Simulation summary

Formula, Space group, observed, Method, Remark, Result
Sr3CrP3, Cmce, -, r²SCAN+rVV10, -, calculated direct band gap 0.42 eV
MgIn2S4, Imma, -, r²SCAN0, -, calculated direct band gap 3.07 eV
TlNpVO6, C2, -, r²SCAN+U, -, calculated direct band gap 2.00 eV; calculated E_gap with SO coupling 1.67 eV
C11H17NO2, P21, -, HSE06, -, calculated direct band gap 5.36 eV; calculated E_gap with SO coupling 5.23 eV
FrH2, C2/m, -, r²SCAN+rVV10, -, calculated direct band gap 2.59 eV; calculated E_gap with SO coupling 2.41 eV; calculated lowest direct bandgap including spin-orbit interaction 2.57 eV
NaCa2ScCl8, P2/m, -, HSE06, -, calculated direct band gap 5.40 eV; calculated E_gap with SO coupling 5.36 eV
Sb(N3)3, P-1, -, HSE06, -, calculated direct band gap 3.33 eV; calculated E_gap with SO coupling 3.23 eV; calculated lowest direct bandgap including spin-orbit interaction 3.28 eV
BaBeCl4, Pnna, -, HSE06, -, calculated direct band gap 6.88 eV; calculated E_gap with SO coupling 6.88 eV
C16H28Cl2F6P2Pd, P-1, -, r²SCAN+rVV10, -, calculated direct band gap 2.78 eV
Hg2In8SnSe3S13, R3m, -, HSE06, -, calculated direct band gap 0.96 eV
Cu2CrS4, I-42m, -, HSE06, -, calculated direct band gap 1.42 eV; calculated E_gap with SO coupling 1.15 eV
ordered W0.5Mo0.5Se2, P-6m2, "W0.5Mo0.5Se2 (monolayer, P63/mmc): optical gap 1.63 eV (monolayer, 12 K, photoluminescence); W0.5Mo0.5Se2 (alloy, P63/mmc): smallest direct gap 1.56 eV (optical absorption at room temperature)", GW (G₀W₀@r²SCAN), -, calculated direct band gap 1.68 eV; Z_VBM 0.75; QP renormalization factor Z_CBM 0.76; calculated E_gap with SO coupling 1.29 eV; calculated lowest direct bandgap including spin-orbit interaction 1.42 eV
KTlBeCl4, P21/m, -, HSE06, -, calculated direct band gap 5.80 eV; calculated E_gap with SO coupling 5.32 eV; calculated lowest direct bandgap including spin-orbit interaction 5.32 eV
MnHf4(PO4)6, R-3, -, HSE06, -, calculated direct band gap 6.13 eV; calculated E_gap with SO coupling 6.05 eV
C17H12N2O3, Cc, -, r²SCAN+rVV10, -, calculated direct band gap 2.35 eV
TlBeF3, Pnma, -, HSE06, -, calculated direct band gap 5.82 eV; calculated E_gap with SO coupling 5.53 eV; calculated lowest direct bandgap including spin-orbit interaction 5.59 eV
C6H14Cl5MoN2O2, P-1, -, HSE06, -, calculated direct band gap 2.98 eV
C4H6N6O, Cc, -, HSE06, -, calculated direct band gap 5.38 eV; calculated E_gap with SO coupling 5.38 eV
RbNdSiSe4, P21/m, -, HSE06, 4f levels left out, calculated direct band gap 2.93 eV
Rb2NaRhF6, Fm-3m, -, GW (G₀W₀@r²SCAN), -, calculated direct band gap 6.34 eV; Z_VBM 0.79; QP renormalization factor Z_CBM 0.81; calculated E_gap with SO coupling 6.25 eV; calculated lowest direct bandgap including spin-orbit interaction 6.25 eV
K3PoF, Pm-3m, -, HSE06, -, calculated direct band gap 2.74 eV; calculated E_gap with SO coupling 2.07 eV; calculated lowest direct bandgap including spin-orbit interaction 2.07 eV
orthorhombic LaScO3, Pnma, band gap 6.0 eV (onset of optical conductivity), HSE06+D3, -, calculated direct band gap 5.91 eV
UC10O2N2H10Cl4, P-1, -, HSE06, -, calculated direct band gap 3.55 eV; calculated E_gap with SO coupling 3.45 eV; calculated lowest direct bandgap including spin-orbit interaction 3.50 eV
(H3O)Zr2(PO4)3, C2, -, r2SCAN, -, calculated direct band gap 5.12 eV